{"formula": "LaPd5Si2", "sg": "#71", "xc": "r2SCAN", "stiffness matrix element C44 [GPa]": 34.2, "stiffness matrix element C55 [GPa]": 74.4, "stiffness matrix element C66 [GPa]": 55.1}
{"formula": "Ir2Zn", "sg": "Cm", "xc": "r2SCAN", "Ir 5d partial density of states at the Fermi level per eV per Ir atom": 0.87, "Zn 3d partial density of states at the Fermi level per eV per Zn atom": 0.018}
{"formula": "CaCd3ZnTe5", "sg": "#160", "xc": "SOGGA", "hole effective mass (harmonic mean over directions) [m0]": 0.335}
{"formula": "ScIn2GaN4", "sg": "#8", "xc": "HSE06", "calculated VBM–CBM gap [eV]": 2.1}
{"formula": "LaPtSnSi", "sg": "#11", "xc": "r2SCAN", "average partial charge on lanthanum by Bader partitioning [e]": 1.55, "average partial charge on platinum by Bader partitioning [e]": -1.78, "average partial charge on tin by Bader partitioning [e]": -0.52, "average partial charge on silicon by Bader partitioning [e]": 0.76}
{"formula": "Sr2V3O8", "sg": "#12", "xc": "Boltzmann equation in r2SCAN+U", "mean relative phonon linewidth at 300 K (r2SCAN+U) [%]": 8.6}
{"formula": "Zr3GeO8", "sg": "#121", "case": "+0.8% strain applied along the [001] axis", "xc": "HSE06", "calculated E_g (direct) [eV]": 6.000, "strain energy [meV per atom]": 0.555, "uniaxial normal stress (compression negative) [GPa]": 2.306}
{"formula": "Ag3In8Ga", "sg": "#5", "xc": "r2SCAN", "G-modulus [GPa]": 20, "Young's modulus E [GPa]": 53}
{"formula": "Pnma SrGd2O4(001) with a Pnma Ca2GeO4(100) overlayer", "xc": "r2SCAN+rVV10 with HSE06 band edges", "remark": "4f levels left out", "valence band offset ΔE_v (positive if lower in SrGd2O4) [eV]": -0.81, "conduction band offset ΔE_c (positive if lower in SrGd2O4) [eV]": -0.45}
{"formula": "CaIrGa3", "sg": "#107", "xc": "r2SCAN", "imaginary dielectric function ε_2 (interband only) at 0.5 eV": 47, "imaginary dielectric function ε_2 (interband only) at 0.75 eV": 41, "imaginary dielectric function ε_2 (interband only) at 1 eV": 36, "imaginary dielectric function ε_2 (interband only) at 1.25 eV": 39, "imaginary dielectric function ε_2 (interband only) at 1.5 eV": 31, "imaginary dielectric function ε_2 (interband only) at 2 eV": 16}
{"formula": "Fr2MnCl4", "sg": "#139", "case": "point defect S_Cl (next to 1 Mn), 1 out of 16", "xc": "HSE06", "calculated max. energy gap near E_F [eV]": 2.710, "calculated E_LUMO − E_HOMO [eV]": 1.309, "total magnetic moment per cell [μB]": 1, "maximum local spin moment [μB]": 4.598}
{"formula": "amorphous silicon tantalum oxynitride (Ta/(Si+Ta) = 0.08, N/(N+O) = 0.38)", "xc": "a learned potential", "density (d) [g/cm³]": 3.118, "atomic density (N) [atoms/nm³]": 76.665, "mean coordination number (CN) of cations": 4.070}
{"formula": "Rb2AmCl5", "sg": "#62", "xc": "r2SCAN+rVV10", "ΔE_hull [meV per atom]": 0.0, "E_coh [eV atom⁻¹]": 3.77, "crystal density [g/cm³]": 4.25, "SOC-corrected formation energy [eV atom⁻¹]": -2.432}
{"formula": "Lu2Sn2O7", "sg": "Fd-3m", "case": "Lu and Sn on each other's sites, charge: 0", "xc": "r2SCAN", "energy cost of swapping two nearby atoms [eV]": 2.65}
{"formula": "Pb4Fe3O8Cl", "sg": "P4/mmm", "xc": "r2SCAN+U", "ΔE_f [eV atom⁻¹]": -1.5}
{"formula": "Li2ThCl8", "sg": "#12", "xc": "r2SCAN+rVV10", "ΔE_hull [meV per atom]": 116, "E_coh [eV atom⁻¹]": 3.70, "crystal density [g/cm³]": 2.74, "SOC-corrected formation energy [eV atom⁻¹]": -1.872}
{"formula": "rhombohedral SbI3", "sg": "R-3", "measured": "refractive index 2.78 (at 589 nm, 298 K), electronic permittivity 5.3 (in the basal plane), size of the birefringence 0.46 (single crystal, at 700 nm, 295 K, uniaxial negative)", "xc": "r2SCAN+rVV10 shifted to the HSE06 gap", "refractive index extrapolated to infinite wavelength": 2.80, "high-frequency dielectric constant": 7.83, "index of refraction at 589 nm": 3.29, "long-wavelength birefringence": 0.079, "589 nm birefringence": 0.200, "energy at which direct absorption first reaches 1 per micrometre [eV]": 2.62}
{"formula": "Co2Sn3Te3", "sg": "R-3", "xc": "r2SCAN", "G-modulus [GPa]": 56, "Young's modulus E [GPa]": 136}
{"formula": "Pd2PtSb4", "sg": "#12", "xc": "r2SCAN", "per-atom electron population of the occupied Pd(4d) states": 9.3, "centroid of the occupied Pd 4d PDOS (E_F = 0) [eV]": -3.67, "per-atom electron population of the occupied Pt(5d) states": 9.0, "centroid of the occupied Pt 5d PDOS (E_F = 0) [eV]": -4.13, "per-atom electron population of the occupied Sb(5s) states": 1.7, "centroid of the occupied Sb 5s PDOS (E_F = 0) [eV]": -9.55}
{"formula": "LaLuNi2Al4", "sg": "#38", "xc": "r2SCAN", "400–700 nm absorption cross section per volume of a sphere in water in the small-particle limit [μm²/μm³]": 16, "700–1350 nm absorption cross section per volume of a sphere in water in the small-particle limit [μm²/μm³]": 4.9}
{"formula": "LaPdSi3", "sg": "#10", "xc": "r2SCAN", "ρλ along the worst axis [×10⁻¹⁶ Ω m²]": 51.0}
{"formula": "Bi2TiO5", "sg": "#36", "xc": "r2SCAN+D4", "ΔE_f [eV atom⁻¹]": -2.1}
{"formula": "Ag2In2TeS3", "sg": "#5", "xc": "Boltzmann equation in r2SCAN", "coherence fraction κ_C/(κ_P + κ_C) at 300 K from r2SCAN BTE calculations [%]": 11.88, "lattice thermal conductivity anisotropy ratio κ_max/κ_min at 300 K (BTE, r2SCAN)": 1.40, "lattice thermal conductivity along the least conductive direction at 300 K (BTE, r2SCAN) [W/(m·K)]": 0.67, "r2SCAN Boltzmann-equation mean phonon linewidth relative to frequency at 300 K [%]": 4.33, "directionally averaged lattice thermal conductivity κ_L at 300 K from the r2SCAN phonon BTE [W/(m·K)]": 0.79}
{"formula": "InVO4", "sg": "Cmcm", "xc": "r2SCAN", "self-trapping energy E_ST of a hole [eV]": 0.33, "hole polaron level above the VBM [eV]": 1.23}
{"formula": "RbAsI4O12", "sg": "C2", "xc": "HSE06", "atomic volume [Å^3/atom]": 18}
{"formula": "C12H12N10O10S2Zn", "sg": "#2", "xc": "r2SCAN+rVV10 and r2SCAN", "Fröhlich coupling constant α for electrons": 5.80, "average longitudinal optical (LO) phonon energy [meV]": 41}
{"formula": "NiCoS4", "sg": "#10", "xc": "r2SCAN+rVV10", "stiffness matrix element C46 [GPa]": -5.9}
{"formula": "NaPb2YBr8", "sg": "#10", "xc": "r2SCAN+rVV10 shifted to the HSE06 gap", "energy at which direct absorption first reaches 1 per micrometre [eV]": 4.06, "calculated optical absorption onset relative to E_g [eV]": 0.02, "energy at which direct absorption first reaches 10 per micrometre [eV]": 4.36, "α_dir(589 nm) [per μm]": 0.00, "limiting efficiency of a 0.5-micrometre-thick solar cell based on the direct absorption spectrum [%]": 0.0}
{"formula": "SrSn4Se2S3", "sg": "Immm", "xc": "PBEsol", "minimum optical phonon frequency ω_min at the Γ point (imaginary modes negative) [cm^-1]": -75.76}
{"formula": "Cs2Te2", "sg": "#55", "case": "point defect Se_Te, under the most favorable growth conditions for the defect", "xc": "r2SCAN+rVV10 with HSE06 band edges", "defect formation energy with E_F halfway between the VBM and CBM [eV]": 0.06}
{"formula": "K4BiNp3S8", "sg": "R-3m", "xc": "r2SCAN+rVV10", "magnetic polarization J [T]": 0.32}
{"formula": "Li4TiOsO6", "sg": "#5", "xc": "r2SCAN", "ΔE_hull [meV per atom]": 41, "E_coh [eV atom⁻¹]": 5.26, "crystal density [g/cm³]": 5.65, "SOC-corrected formation energy [eV atom⁻¹]": -2.243}